Calculated properties

Within r2SCAN meta-GGA, Li3AlF6 (Pna21) is found to have an energy above hull of 0.0 meV/atom, a cohesive energy of 4.83 eV/atom and a density of 2.87 g/cm³.

Within r2SCAN meta-GGA, Eu3TaO6 (R-3, no. 148) is found to have a sizes of spin moments (with spin-orbit coupling, Eu) of 6.40 μB and a net spin moment (with spin-orbit coupling) of 19.92 μB per formula unit.

Within PBEsol+D3(BJ), CsRbH2 (P4/mmm) is found to have a hole mass (harmonic mean over directions) of 0.383 m_e, a shear modulus (Hill average) of 13.76 GPa, a Young's modulus (Hill average) of 32.79 GPa, an elastic constant C11 of 56.85 GPa and an elastic constant C12 of -2.11 GPa.

Within a learned potential, harmonic, on a structure that the potential relaxed and DFT didn't, Zr2GeN (P63/mmc, no. 194) (element: Ge) is found to have a lowest optical phonon at Γ (negative if imaginary) by a learned potential of 86 cm⁻¹, a highest phonon at Γ without the LO shift by a learned potential of 529 cm⁻¹, a lowest phonon among the waves that double the cell (negative if imaginary) by a learned potential of 51 cm⁻¹, a most imaginary phonon (negative, or 0 if there is none) by a learned potential of 0 cm⁻¹, a top of the phonon spectrum by a learned potential of 529 cm⁻¹ and a mean phonon frequency by a learned potential of 256 cm⁻¹.

Within r2SCAN with HSE06 band edges, the F_O defect in BaGe2O5 (barium digermanate) (Cmce, no. 64) (Wyckoff 8e, fractional coordinates (0.25, 0.25, 0.25), defect formation energy minimized over allowed chemical potentials) is found to have a formation energy with Fermi level at valence band top (charge +1) of -2.34 eV, a formation energy with Fermi level at valence band top (charge 0) of 1.54 eV and a formation energy with Fermi level at valence band top (charge -1) of 6.11 eV.

FeAl2SnO6 (P1, no. 1) was studied in r2SCAN+U and HSE06, where its highest polar longitudinal frequency equals 778 cm-1.

La2MgNi4Si3 (P-4m2, no. 115) was studied in r2SCAN meta-GGA, where its field gradient Vzz (La) equals -7.40 ×10²¹ V/m², its field gradient's asymmetry (La) equals 0.62, its quadrupole coupling size (La) equals 36.8 MHz, its highest NQR line (La) equals 7.58 MHz, its field gradient Vzz (Mg) equals 1.31 ×10²¹ V/m² and its field gradient's asymmetry (Mg) equals 0.00.

Within r2SCAN meta-GGA, TlLa(CO3)2 (C2/c) is found to have a distance to the next valence band of 0.06 eV.

Within r2SCAN meta-GGA, PdHg (P63/mmc) is found to have a density of 13.91 g/cm³, a cohesive energy of 2.42 eV/atom and a states at Fermi level of 0.326 per eV per atom. In experiments on PdHg (potarite, P4/mmm), the density is 14.88 g/cm³ (measured on natural mineral).

Ba3Cu2F12 (Pnnm, no. 58) was studied in r2SCAN meta-GGA, where its electron density of states mass equals 21 m_e, its effective density of conduction states at 300 K equals 2.4e+21 per cm³, its distance to the next conduction band of its spin equals 0.00 eV, its hole density of states mass equals 20 m_e, its effective density of valence states at 300 K equals 2.3e+21 per cm³ and its distance to the next valence band of its spin equals 0.00 eV.

Within r2SCAN meta-GGA, wurtzite GaN (P63mc) (+3% biaxial strain in the (10-10) plane) is found to have a volume of 12 Å³/atom. When unstrained GaN (P63mc) is measured, the volume is 11.52 Å³/atom (diffraction).

Within r2SCAN meta-GGA, CaNi2Al4 (Pnma, no. 62) is found to have a unscreened plasma energy of free electrons of 4.23 eV, a least unscreened plasma energy over polarisations of 2.32 eV, a lowest plasmon of 15.48 eV, a plasmonic quality −ε1/ε2 at 633 nm of 0.77, a sunlight absorbed by an opaque piece of 34 % and a daylight through a 10 nm film of 38 %.

Within r2SCAN with HSE06 band edges, N on O's site in In3GaO6 (Ia-3) is found to have an emission width at 300 K (hole capture at charge -1) of 0.53 eV.

GeSi5C2 (Pmm2, no. 25) (uniaxial [100] strain of +1.2%) was studied in AM05, where its theoretical band gap equals 0.0 eV.

Within HSE06 hybrid DFT, RbIn2GaI4 (P2/m, no. 10) is found to have a theoretical smallest direct gap of 2.128 eV.

Ba3LaSe4 (Cmmm, no. 65) was studied in r2SCAN+rVV10, where its daylight through a 10 nm film equals 95 %, its width of hyperbolic range equals 0.00 eV and its mean interband ε2 from 800 to 2500 nm equals 0.94.

ZnSeO3·H2O (P21/c, no. 14) was studied in r2SCAN+rVV10, where its electron effective mass equals 4.50 m_e.

CaLa2S2F4 (I4/mmm, no. 139) (at a temperature of 300 K) was studied in r2SCAN meta-GGA, where its lattice thermal conductivity (a) equals 4.4 W/(m K), its lattice thermal conductivity (b) equals 4.4 W/(m K) and its lattice thermal conductivity (c) equals 2.5 W/(m K).

RuCu4Ag4 (I4/mmm) was studied in DFT (PBEsol), where its transverse speed of sound in a polycrystal equals 2.058 km/s and its elastic Debye temperature equals 286.3 K.

The Cl_O defect in ErMoO4Cl (C2/m, no. 12) (8j site at (0.2, 0.31, 0.15), most favorable growth conditions for the defect) was studied in r2SCAN with HSE06 band edges (remark: further charges may be stable), where its formation energy with Fermi level at valence band top (charge +1) equals -0.79 eV and its formation energy with Fermi level at valence band top (charge 0) equals 1.57 eV.

Within r2SCAN meta-GGA, Ba2Pt12Ga7 (P-6, no. 174) is found to have a formation energy of -0.7 eV/atom.

Within HSE06 hybrid DFT, F interstitial migration in GaP (gallium phosphide) (q=-1) is found to have a migration barrier (in all three dimensions) of 1.09 eV.

Within r2SCAN+rVV10, AlSb2S4Br (C2/m, no. 12) is found to have a bulk modulus of 36 GPa.

Within r2SCAN meta-GGA, Sc2IrPd (Fm-3m, no. 225) is found to have a bulk modulus of 149 GPa.